DFT results

compound; symmetry; method; average volume per atom [Å3/atom]; experiment
V5AuC2; Immm; GFN1-xTB (tight binding); 10.7; -
cubic barium fluoride; -; r2SCAN+rVV10; 19.5; volume = 19.86 Å³/atom (diffraction)
Zr2SiC; P63/mmc; DFT-r2SCAN; 16.2; -
Al2S3; Imm2; DFT (LDA); 20.5; -
NbCoSi; F-43m; DFT (LDA); 14.1; -
MgTlAs; P4/nmm; DFT (LDA); 23.3; -
MnTaO4; I41md; DFT-r2SCAN; 11.1; -
Ag4InGa2; Cmmm; DFT-r2SCAN; 18.7; -
Ir3Pd; R-3m; MACE-MPA-0 (machine-learned potential); 14.5; -
yttrium dialuminide; Fd-3m; rVV10; 20.3; -
chromium oxybromide; Pmmn; r2SCAN+rVV10; 17.3; volume = 17.40 Å³/atom (diffraction)
BaZnSn; C2/m; HISS; 29.0; BaZnSn (P63/mmc): volume = 31.37 Å³/atom (diffraction)